At the HSEsol level, perovskite gadolinium scandium oxide (remark: of the electrons alone, at long wavelengths) shows a refractive index of 2.06 and a Δn of 0.0507. In the lab, GdScO3 (Pnma) shows a refractive index of 2.17 (film, ellipsometry at 400 nm).

According to r2SCAN0, of the electrons alone, at long wavelengths, Rb₂KBa₂W₂O₁₂As [P1̄, #2] has a refractive index of 1.562 and a Δn of 0.026.

According to HSE06+D3, α-Al2O3 [R-3c] (remark: of the electrons alone, at long wavelengths) has a refractive index of 1.74 and a Δn of 0.00750. Measurements on it find a refractive index of 1.76 (corundum, average value) and a size of the birefringence of 0.008 (corundum, single crystal, visible).

At the DFT-LDA level, YGG [Ia3̄d, #230] (remark: of the electrons alone, at long wavelengths) shows a refractive index of 2.04 and a Δn of 0.000. As measured, Y3Ga5O12 (Ia-3d) has a refractive index of 1.93 (single crystal, at 633 nm).

According to HSE06, of the electrons alone, at long wavelengths, W₂Ti₃O₁₂ [Pbcn, #60] has a refractive index of 2.023 and a Δn of 0.057.

According to r2SCAN with independent particles and G0W0's gap, at 589 nm, rock-salt LiCl [Fm-3m] (on the r2SCAN structure) has a refractive index of 1.65 and a Δn of 0.000. As measured, it has a refractive index of 1.662 (at 589.3 nm, immersion method).

According to hybrid DFT (HSE06), brucite MDH (remark: of the electrons alone, at long wavelengths) has a refractive index of 1.55 and a Δn of 0.00914. When it is measured, the refractive index is 1.58 (brucite, at 589 nm) and the size of the birefringence is 0.021 (brucite).